PBEsol+DMFT run on LaY2Ni9 (R-3m) finished: electronic heat capacity coefficient γ = 50.94 mJ/(mol K²)
PBEsol+DMFT run on Co4NiIn5 (P4/mmm), (110) surface, 4.4 Å film finished: electronic heat capacity coefficient γ = 192.5 mJ/(mol K²)
r²SCAN+U run on CoPdPt2O6 (Cmmm) finished: isochoric heat capacity (50 K) = 25 J/(mol K), isochoric heat capacity (100 K) = 70 J/(mol K), isochoric heat capacity (200 K) = 138 J/(mol K), isochoric heat capacity (298 K) = 180 J/(mol K), isochoric heat capacity (600 K) = 227 J/(mol K), isochoric heat capacity (1000 K) = 241 J/(mol K)
DFT (r2SCAN) run on Sc8P3NSe4 (R-3m) finished: energy above hull = 85 meV/atom, cohesive energy = 5.39 eV/atom, states at Fermi level = 0.39 per eV per atom, unenhanced Sommerfeld coefficient = 14.7 mJ/(mol K²), density = 4.37 g/cm³
DFT (r2SCAN) run on SrMgPt2Si2 (P-3m1) finished: energy above hull = 33 meV/atom, cohesive energy = 4.94 eV/atom, states at Fermi level = 0.35 per eV per atom, unenhanced Sommerfeld coefficient = 4.92 mJ/(mol K²), density = 8.04 g/cm³, formation energy with spin-orbit coupling = -0.887 eV/atom
DFT (r2SCAN) run on delafossite LaCuO2 finished: volume at 300 K = 18.20 Å³/atom, density at 300 K = 5.35 g/cm³, static bulk modulus = 107 GPa, bulk modulus at 0 K = 105 GPa, bulk modulus at 300 K = 105 GPa, heat capacity at constant pressure at 300 K = 84.4 J/(mol K) [observed: volume = 18.10 Å³/atom (diffraction), bulk modulus = 154 GPa (delafossite, powder, 298 K, 3rd-order Birch-Murnaghan fit, high-pressure XRD)]
DFT (r2SCAN) run on Au4Al alloyed with Pt at 4 of 16 Au positions and In at 1 of 4 Al positions (remark: it fails the test of stability) finished: volume change on forming from the elements = -2.65 %, heat of formation = -0.310 eV/atom, energy above competing phases = 0.083 eV/atom
r²SCAN+U+rVV10 run on Bi2FeO(SeO3)2Cl3 (P21/m) finished: vibrational entropy (50 K) = 48 J/(mol K), vibrational entropy (100 K) = 132 J/(mol K), vibrational entropy (200 K) = 284 J/(mol K), vibrational entropy (298 K) = 398 J/(mol K), vibrational entropy (600 K) = 632 J/(mol K), vibrational entropy (1000 K) = 816 J/(mol K)
PBEsol+DMFT run on TiNb2Mo6 (P-1), (001) surface, 15.1 Å film finished: electronic heat capacity coefficient γ = 18.468 mJ/(mol K²)
r²SCAN+U run on Cs5CdNi4F15 (P63/mmc) finished: isochoric heat capacity (50 K) = 168 J/(mol K), isochoric heat capacity (100 K) = 335 J/(mol K), isochoric heat capacity (200 K) = 500 J/(mol K), isochoric heat capacity (298 K) = 560 J/(mol K), isochoric heat capacity (600 K) = 605 J/(mol K), isochoric heat capacity (1000 K) = 618 J/(mol K)
r²SCAN+rVV10 run on Cs6Au2I2Cl (C2/m) finished: energy above hull = 83 meV/atom, cohesive energy = 2.62 eV/atom, states at Fermi level = 0.05 per eV per atom, unenhanced Sommerfeld coefficient = 1.3 mJ/(mol K²), density = 4.15 g/cm³, formation energy with spin-orbit coupling = -1.093 eV/atom
r²SCAN+U run on Pb2ZnFeO6 (R3) finished: energy above hull = 75 meV/atom, states at Fermi level = 0.08 per eV per atom, unenhanced Sommerfeld coefficient = 2.0 mJ/(mol K²), density = 8.44 g/cm³, formation energy with spin-orbit coupling = -1.257 eV/atom